Simulation summary

lizardite (Mg3Si2O5(OH)4) (P31m) by r2SCAN+rVV10 -> volume 10 Å³/atom; vs observed: volume = 9.95 Å³/atom (293 K, diffraction)
orthorhombic CuNi(CN)4 (Cmcm) by r2SCAN+rVV10 shifted to the HSE06 gap -> refractive index at 589 nm (along a) 1.91, refractive index at 589 nm (along b) 1.91, refractive index at 589 nm (along c) 1.56
HfPd2Zn (Fm-3m) by r²SCAN -> wavelength (dip in reflectance) 520 nm, reflectance (dip in reflectance) 29 %
monoclinic HgV2O6 (C2/m) by r²SCAN -> shear modulus 22 GPa, Young's modulus 51 GPa
ErPtIn (P-62m) by r²SCAN -> elastic constant (C11) 165 GPa, elastic constant (C12) 99.6 GPa, elastic constant (C13) 97.9 GPa, elastic constant (C33) 126 GPa, elastic constant (C44) 53.9 GPa
gupeiite (Fe3Si) by RPBE -> formation energy -0.3 eV/atom; vs observed: formation enthalpy = -94.1 kJ/mol (298 K)
trigonal Ca2SF2 (P-3m1), shear strain of +3% between the [0001] and [1-100] directions by AM05 -> energy relative to the unstrained cell 2.383 meV/atom, shear stress 1.467 GPa
orthorhombic Y2CoPt (Pmc21) by r²SCAN -> states at Fermi level with spin-orbit coupling 0.56 per eV per atom, cohesive energy with spin-orbit coupling 5.14 eV/atom
C6H12N2O7Te (P-1) by r2SCAN with spin–orbit coupling -> valence spin splitting 0.00 meV, valence spin splitting coefficient α 0.00 eV Å, conduction spin splitting 0.00 meV, conduction spin splitting coefficient α 0.00 eV Å
tetragonal Hf2RhSi2 (P4/mbm) by r²SCAN -> mean Bader charge (Hf) 1.49 e, mean Bader charge (Rh) -1.38 e, mean Bader charge (Si) -0.80 e
monoclinic HfMnSe4 (C2/m) by PBEsol+DMFT -> largest lasting moment of a d shell in the paramagnet 3.242 μB, largest instantaneous moment of a d shell 3.464 μB
hexagonal ordered W0.5Mo0.5Se2 (P-6m2), at 600 kelvin by r2SCAN+rVV10 -> median speed (heat carriers along the best direction) 2.3 km/s, median lifetime (heat carriers along the best direction) 19 ps